Calculated properties

Q: What does r2SCAN+rVV10 give for Ba5Bi3 in P63/mcm (at 300 K)?
A: The cubic forces at classical thermal displacements percent of harmonic is 19, the four phonon percent of heat carrying phonons scattering is 23 and the tunnelling percent of conductivity is 23.

Task: estimate the r2SCAN result for tripotassium vanadate (K3VO4) in I-42m (-1% (001) biaxial strain).
Answer: volume 20.0 Å³ per atom
In the lab, unstrained K3VO4 (I-42m) shows a volume of 17.82 Å³/atom (diffraction).

Q: What does r2SCAN give for Sc2Hf5Nb3C10 in P21/m?
A: The shear modulus is 194 GPa and the Young's modulus is 462 GPa.

Q: What does r2SCAN give for Hf6ZnBi2 in P-62m?
A: The mean Bader charge (Hf) is 0.85 e, the mean Bader charge (Zn) is -1.74 e and the mean Bader charge (Bi) is -1.69 e.

Q: What does r2SCAN give for La6ZnAl5 in Cmmm?
A: The states at the Fermi level is 0.57 per eV per atom.

Task: estimate the r2SCAN+rVV10 result for WS2 monolayer supported on Ni (100).
Answer: unrelaxed work of separation 1.495 J/m², spacing 2.03 Å, work function of the contact 5.066 eV and change of vacuum level on adding the sheet -0.434 eV

Q: What does HSE06 give for a (010)-oriented AlVMoO7 surface in Pnma (terminated by 2 O, with AlVMoO3 beneath, from the bulk band edges)?
A: The surface electron affinity is 5.78 eV.

Task: estimate the r2SCAN result for Mg8RuAg2 in C2/m.
Answer: width of hyperbolic range 0.00 eV and mean interband ε2 from 800 to 2500 nm 50

Task: estimate the r2SCAN result for ErAgSi in P-62m.
Answer: states at the Fermi level 0.13 per eV per atom

Task: estimate the r2SCAN result for Sc2Mg2PtCuZn2 in P-4m2.
Answer: interband ε2 (0.5 eV) 102, interband ε2 (0.75 eV) 54, interband ε2 (1 eV) 28, interband ε2 (1.25 eV) 18, interband ε2 (1.5 eV) 11 and interband ε2 (2 eV) 6.9

Task: estimate the r2SCAN result for a (112)-oriented Fe3Ni12Zn surface in P4/mmm.
Answer: work function 4.56 eV

Task: estimate the r2SCAN result for Mn2CoGaN in C2/m.
Answer: log moment slope with log volume 0.97 and hydrostatic bulk modulus 135 GPa